Computed values

r2SCAN+U run on FrFeF₄ in P6̄2m finished: average volume per atom = 18.3 Å^3/atom
PBEsol run on Hf₂Au in I4/mmm finished: average volume per atom = 19.8 Å^3/atom [measured: volume 20.19 Å³/atom (diffraction)]